Within r2SCAN meta-GGA, In3AlP2As2 in R3m is found to have a computed electronic band gap of 0.97 eV.
Co3Al4 in R-3m was studied in r2SCAN meta-GGA, where its computed electronic band gap equals 0.00 eV.
Within HSEsol+SOC, Y2Ni2Te in P-6m2 (-1% equibiaxial strain in (0001)) is found to have a computed electronic band gap of 0.00 eV.
Ba2RhSbN in P4/mmm was studied in r2SCAN+rVV10, where its computed electronic band gap equals 0.00 eV.
Within RS-DDH, Hg2Zn6S5Se3 in P3m1 is found to have a computed electronic band gap of 0.93 eV.
Within r2SCAN meta-GGA, Mg2Pt2Al3 in C2/m is found to have a computed electronic band gap of 0.00 eV.
Within r2SCAN meta-GGA, La2MoN4 in P21/c is found to have a computed electronic band gap of 2.19 eV.
MoCo2Ru in Pmm2 was studied in r2SCAN meta-GGA, where its computed electronic band gap equals 0.00 eV.
CdY2ScN in P4/mmm (lattice fixed to that of MgY2ScN) was studied in sX-LDA, where its computed electronic band gap equals 0.00 eV.
Within HSE06 hybrid DFT, Ga2SeTe2 in Imm2 (+3% biaxial strain in the (001) plane) is found to have a computed electronic band gap of 1.79 eV. When unstrained Ga2SeTe2 (defect zincblende with ordered vacancy planes, F-43m) is measured, the band gap is 1.22 eV (optical transmission and reflectance).
Pd2Zn3 in P-3m1 (+1% equibiaxial strain in (0001)) was studied in HSE06 hybrid DFT, where its computed electronic band gap equals 0.00 eV.
Within HSE06 hybrid DFT, Cu2MgSiSeS3 in Cm is found to have a computed electronic band gap of 2.69 eV.